Calculated properties

When Al$_9$Co$_3$La$_2$ (#15) is calculated with r²SCAN, the energy above the ground-state hull is 70 meV per atom, the crystal binding energy relative to isolated atoms is 4.32 eV/atom, the electronic DOS g(E$_F$) is 0.50 per eV per atom, the γ$_{bare}$ is 16.5 mJ/(mol K²) and the ρ is 4.98 g/cm^3. When Li3Ni2TiO6 (C2/m) is calculated with r²SCAN+U, the energy above the ground-state hull is 51 meV per atom, the electronic DOS g(E$_F$) is 0.26 per eV per atom, the γ$_{bare}$ is 7.3 mJ/(mol K²) and the ρ is 4.43 g/cm^3. We ran r²SCAN on In$_2$Pt$_2$La$_7$ (#44) and found that its energy above the ground-state hull is 80 meV per atom, its crystal binding energy relative to isolated atoms is 4.66 eV/atom, its electronic DOS g(E$_F$) is 1.02 per eV per atom, its γ$_{bare}$ is 26.4 mJ/(mol K²), its ρ is 7.42 g/cm^3 and its DFT+SOC formation energy is -0.680 eV/atom. We ran r²SCAN on SnPdAs (#14) and found that its energy above the ground-state hull is 13 meV per atom, its crystal binding energy relative to isolated atoms is 3.75 eV/atom, its electronic DOS g(E$_F$) is 0.17 per eV per atom, its γ$_{bare}$ is 1.20 mJ/(mol K²), its ρ is 8.11 g/cm^3 and its DFT+SOC formation energy is -0.340 eV/atom. We ran r²SCAN+rVV10 on Lu5Au2Te2 (Cmce) and found that its energy above the ground-state hull is 0.0 meV per atom, its crystal binding energy relative to isolated atoms is 5.03 eV/atom, its electronic DOS g(E$_F$) is 0.75 per eV per atom, its γ$_{bare}$ is 16.02 mJ/(mol K²), its ρ is 11.23 g/cm^3 and its DFT+SOC formation energy is -1.099 eV/atom. When CuIr$_7$ (#225) is calculated with r²SCAN, the energy above the ground-state hull is 79 meV per atom, the crystal binding energy relative to isolated atoms is 6.64 eV/atom, the electronic DOS g(E$_F$) is 1.18 per eV per atom, the γ$_{bare}$ is 22.24 mJ/(mol K²), the ρ is 20.91 g/cm^3 and the DFT+SOC formation energy is 0.063 eV/atom. When B2 nickel monoaluminide (NiAl) is calculated with PBEsol, the average linear CTE at 300 K is 11.75 ppm/°C, the average Grüneisen parameter at 300 K is 1.921 and the C$_p$(300 K) is 45.88 J/(mol K). Experiment gives NiAl (Pm-3m) a linear thermal expansion coefficient of 13.5 10⁻⁶/K (polycrystal, 293 to 473 K, push-rod dilatometry) and a heat capacity of 45.9 J/(mol K) (300 K). We ran PBEsol+DMFT on Ni$_7$Ta (#225) and found that its Sommerfeld coefficient γ is 46.760 mJ/(mol K²).